First-principles data

We ran DFT (r2SCAN) on monoclinic copper selenate (space group P21/m) and found that its largest local spin moment inside an integration sphere is 0.69 μ_B and its altermagnetic stabilisation energy, min E_other − min EAM is -1.0 meV per magnetic atom. Experimentally, CuSeO4 (Pnma) has an ordered moment of 0.9 μB (for Cu, give or take 0.1, at 7.2 K, by neutron diffraction, on a powder).

We ran r2SCAN+U on monoclinic La2CoGeO6 (space group P21/c) and found that its largest local spin moment inside an integration sphere is 2.60 μ_B and its altermagnetic stabilisation energy, min E_other − min EAM is -1.6 meV per magnetic atom.

When tetragonal Co4RhAl5 (space group P4/mmm) is calculated with DFT (r2SCAN), the largest local spin moment inside an integration sphere is 0.61 μ_B.

When tetragonal CrZrF6 (space group I4/mmm) is calculated with r2SCAN+U, the largest local spin moment inside an integration sphere is 3.16 μ_B.

We ran r2SCAN+U+rVV10 on CsCrCl3 (space group C2/c) and found that its largest local spin moment inside an integration sphere is 3.42 μ_B and its altermagnetic stabilisation energy, min E_other − min EAM is -0.2 meV per magnetic atom. Experimentally, CsCrCl3 (phase not stated) has an ordered moment of 3.2 μB (for Cr, neutron diffraction).

When monoclinic La2MgCrO6 (space group C2/m) is calculated with r2SCAN+U, the largest local spin moment inside an integration sphere is 1.65 μ_B.

When tetragonal BaFeRuAs2 (space group I-4m2) is calculated with DFT (r2SCAN), the largest local spin moment inside an integration sphere is 2.74 μ_B.

We ran r2SCAN+U on tetragonal bismuth ferrite and found that its largest local spin moment inside an integration sphere is 3.73 μ_B. When BiFeO3 (R3c) is measured, the ordered moment is 3.75 μB (for Fe).

We ran r2SCAN+rVV10 on orthorhombic RbAgNpTe3 (space group Cmcm) and found that its largest local spin moment inside an integration sphere is 3.35 μ_B.

When CaN (space group C2/m) is calculated with DFT (r2SCAN), the largest local spin moment inside an integration sphere is 0.25 μ_B.

When Ra2CuSi2O7 (space group P-421m) is calculated with r2SCAN+U, the largest local spin moment inside an integration sphere is 0.72 μ_B, the average spin splitting within 1 eV below the valence band maximum is 0.010 eV, the mean spin splitting ⟨ΔEs⟩ of the empty bands (lowest 1 eV) is 0.00 eV and the altermagnetic stabilisation energy, min E_other − min EAM is 0.0 meV per magnetic atom.

When cubic UPb3 (space group Pm-3m) is calculated with DFT (r2SCAN), the largest local spin moment inside an integration sphere is 2.77 μ_B. In the lab, it shows an ordered moment of 1.7 μB (for U, roughly).

We ran DFT (r2SCAN) on trigonal FrCm(SO4)2 (space group P-3) and found that its largest local spin moment inside an integration sphere is 6.42 μ_B.

We ran DFT (r2SCAN) on monoclinic HfTi4Ir (space group C2/m) and found that its largest local spin moment inside an integration sphere is 0.29 μ_B.

We ran r2SCAN+U on Ca2FeGaO5 (space group Pnma) and found that its largest local spin moment inside an integration sphere is 3.90 μ_B, its average spin splitting within 1 eV below the valence band maximum is 0.001 eV, its mean spin splitting ⟨ΔEs⟩ of the empty bands (lowest 1 eV) is 0.003 eV and its altermagnetic stabilisation energy, min E_other − min EAM is 2.3 meV per magnetic atom.

When monoclinic Fe3CoB4 (space group Pm) is calculated with DFT (r2SCAN), the largest local spin moment inside an integration sphere is 2.12 μ_B.

We ran DFT (r2SCAN) on monoclinic KCoZrS3 (space group P21/m) and found that its largest local spin moment inside an integration sphere is 1.74 μ_B.

We ran DFT (r2SCAN) on monoclinic MnAu8In2 (space group C2/m) and found that its largest local spin moment inside an integration sphere is 4.22 μ_B.

When monoclinic Ca2FeRhO6 (space group P21/c) is calculated with r2SCAN+U, the largest local spin moment inside an integration sphere is 3.86 μ_B and the altermagnetic stabilisation energy, min E_other − min EAM is -29 meV per magnetic atom.

When TaNi3Pt4 (space group I4/mmm) is calculated with DFT (r2SCAN), the largest local spin moment inside an integration sphere is 0.83 μ_B.

We ran r2SCAN+U on erythrosiderite (K2FeCl5·H2O) and found that its largest local spin moment inside an integration sphere is 3.94 μ_B and its altermagnetic stabilisation energy, min E_other − min EAM is -5.0 meV per magnetic atom. When it is measured, the ordered moment is 3.9 μB (for Fe, neutron powder diffraction).

We ran r2SCAN+U on tetragonal Mg6NiCoO8 (space group P4/mmm) and found that its largest local spin moment inside an integration sphere is 2.56 μ_B.

We ran DFT (r2SCAN) on tetragonal Ti4MnFe3 (space group P4/mmm) and found that its largest local spin moment inside an integration sphere is 1.30 μ_B.

We ran r2SCAN+rVV10 on trigonal Li2AmBr6 (space group P-31m) and found that its largest local spin moment inside an integration sphere is 5.41 μ_B.

When orthorhombic Cr3Ni3Rh2 (space group Immm) is calculated with DFT (r2SCAN), the largest local spin moment inside an integration sphere is 2.67 μ_B.

When tetragonal ScTiS (space group P4/nmm) is calculated with DFT (r2SCAN), the largest local spin moment inside an integration sphere is 0.67 μ_B.

When orthorhombic Gd2(CN2)NBr (space group Cmmm) is calculated with DFT (r2SCAN), the largest local spin moment inside an integration sphere is 6.85 μ_B.

We ran r2SCAN+rVV10 on orthorhombic YCuMnTe3 (space group Cmcm) and found that its largest local spin moment inside an integration sphere is 4.27 μ_B.

When cubic Na6VI8 (space group Fm-3m) is calculated with r2SCAN+U+rVV10, the largest local spin moment inside an integration sphere is 2.73 μ_B.

We ran r2SCAN+U on triclinic Mg2ScMoO6 (space group P1) and found that its largest local spin moment inside an integration sphere is 0.50 μ_B.

We ran DFT (r2SCAN) on TlMnRuO6 (space group P312) and found that its largest local spin moment inside an integration sphere is 2.45 μ_B.

When ScVCu4Zn2 (space group P4/mmm) is calculated with DFT (r2SCAN), the largest local spin moment inside an integration sphere is 1.51 μ_B.